According to r²SCAN, W8Cr (I4/mmm) has an electronic density of states near the Fermi level (within about 0.4 eV) of 0.468 states/eV per atom.
According to GGA-PBEsol, a Si_Ga center (site 1 of 3) in Sc4Ga3Ge (scandium gallium germanide) (No. 25) (1/12 substitution) has an electronic density of states near the Fermi level (within about 0.4 eV) of 0.714 states/eV per atom.
According to SCAN, a Mg_Li center in Li2CaZrAs4 (lithium calcium zirconium arsenide) (No. 99) (Mg doping level: 12.5%) has an electronic density of states near the Fermi level (within about 0.4 eV) of 0.231 states/eV per atom.
According to r²SCAN, V5Rh6Ni (Immm) (-3% uniaxial strain along [100], other dimensions held) has an electronic density of states near the Fermi level (within about 0.4 eV) of 0.902 states/eV per atom, a strain energy E_s of 12.95 meV atom⁻¹ and an axial stress under uniaxial loading (tensile positive) of -10.77 GPa.
According to GGA-PBEsol, Ba3Nb2TiO9 (barium niobium titanium oxide) (No. 164) (under 20 GPa pressure) has an electronic density of states near the Fermi level (within about 0.4 eV) of 0.199 states/eV per atom.
At the r²SCAN level, Pd substituting for Fe in FeIr3 (P4/mmm) (1 in 8) shows an electronic density of states near the Fermi level (within about 0.4 eV) of 0.953 states/eV per atom, a spin polarisation in the vicinity of the Fermi level of 4.07 % and a maximum local spin moment of 3.237 μ_B.
At the DFT-LDA level, a Na_Sr center in SrHg3 intermetallic (No. 194) (1/6 substitution) shows an electronic density of states near the Fermi level (within about 0.4 eV) of 0.391 states/eV per atom.
According to BEEF-vdW, Zr3TaS8 (zirconium tantalum sulfide) (No. 166) has an electronic density of states near the Fermi level (within about 0.4 eV) of 0.323 states/eV per atom.
According to DFT-LDA, L12 Fe3Ge has an electronic density of states near the Fermi level (within about 0.4 eV) of 0.885 states/eV per atom, a spin polarisation in the vicinity of the Fermi level of -37.13 % and a maximum local spin moment of 2.427 μ_B. In the lab, Fe3Ge (Pm-3m) shows an ordered moment of 2.2 μB (for Fe, magnetization and Mossbauer spectroscopy).
At the r2SCAN+SOC level, ordered Ta0.5Nb0.5N (No. 189) shows an electronic density of states near the Fermi level (within about 0.4 eV) of 0.058 states/eV per atom.
At the HSEsol+SOC level, NiPd3Cu2Sn2 (Pmmm) shows an electronic density of states near the Fermi level (within about 0.4 eV) of 0.355 states/eV per atom and a mixing energy relative to Pd2CuSn and Ni2CuSn in the Pmmm structure of 9.914 meV atom⁻¹.
At the GGA-PBEsol level, a neutral Va_V center (14-fold site) in V3WMn4 intermetallic (No. 47) (32-atom simulation cell) shows an electronic density of states near the Fermi level (within about 0.4 eV) of 0.630 states/eV per atom.
At the GGA-PBEsol level, a neutral v_Au center (site 1 of 2) in Nb13Au3 intermetallic (No. 47) (32-atom simulation cell) shows an electronic density of states near the Fermi level (within about 0.4 eV) of 1.112 states/eV per atom.
At the HSE level, a Re_Mo center (site 4 of 4) in W3Mo8 intermetallic (No. 12) (1/24 substitution) shows an electronic density of states near the Fermi level (within about 0.4 eV) of 0.440 states/eV per atom.
According to GGA-PBEsol, WRu4Al3 intermetallic (No. 65) has an electronic density of states near the Fermi level (within about 0.4 eV) of 0.323 states/eV per atom.
At the r²SCAN level, LiBa2PtO6 (P4/mmm) (P4/mmm order with 67% unlike pairs) shows an electronic density of states near the Fermi level (within about 0.4 eV) of 0.945 states/eV per atom and an energy per atom referenced to the Fm-3m atomic arrangement of 153.2 meV atom⁻¹.
At the mBEEF level, Y21Se12Cl2 (No. 147) (pair in the far arrangement) shows an electronic density of states near the Fermi level (within about 0.4 eV) of 0.661 states/eV per atom.
At the HSE level, a S_Se center (next to 6 Sn) in Ag4Sn2Se5 (silver tin selenide) (No. 2) (1/15 substitution) shows an electronic density of states near the Fermi level (within about 0.4 eV) of 0.411 states/eV per atom.
According to DFT-LDA, Ti6HfNb2In3 intermetallic (No. 65) has an electronic density of states near the Fermi level (within about 0.4 eV) of 1.194 states/eV per atom.
According to r²SCAN, a neutral Ge_Si center (next to 1 Ge and 3 Sn) in ordered Sn0.5Ge0.25Si0.25 (No. 6) (24-atom simulation cell) has an electronic density of states near the Fermi level (within about 0.4 eV) of 0.064 states/eV per atom.
At the HSE level, a neutral As_Pd center (next to 3 As, 8 Pd and 1 Pt) in PtPd8As2 (platinum palladium arsenide) (No. 2) (33-atom simulation cell) shows an electronic density of states near the Fermi level (within about 0.4 eV) of 0.429 states/eV per atom.
At the WC level, AlB2-type MoB2 shows an electronic density of states near the Fermi level (within about 0.4 eV) of 0.495 states/eV per atom.
At the r2SCAN+SOC level, Ti3HfC2N2 (No. 12) shows an electronic density of states near the Fermi level (within about 0.4 eV) of 0.325 states/eV per atom.
According to PBEsol+SOC, a neutral Sb_Ru center in HfRuSb (hafnium ruthenium antimonide) (No. 216) (24-atom simulation cell) has an electronic density of states near the Fermi level (within about 0.4 eV) of 0.453 states/eV per atom.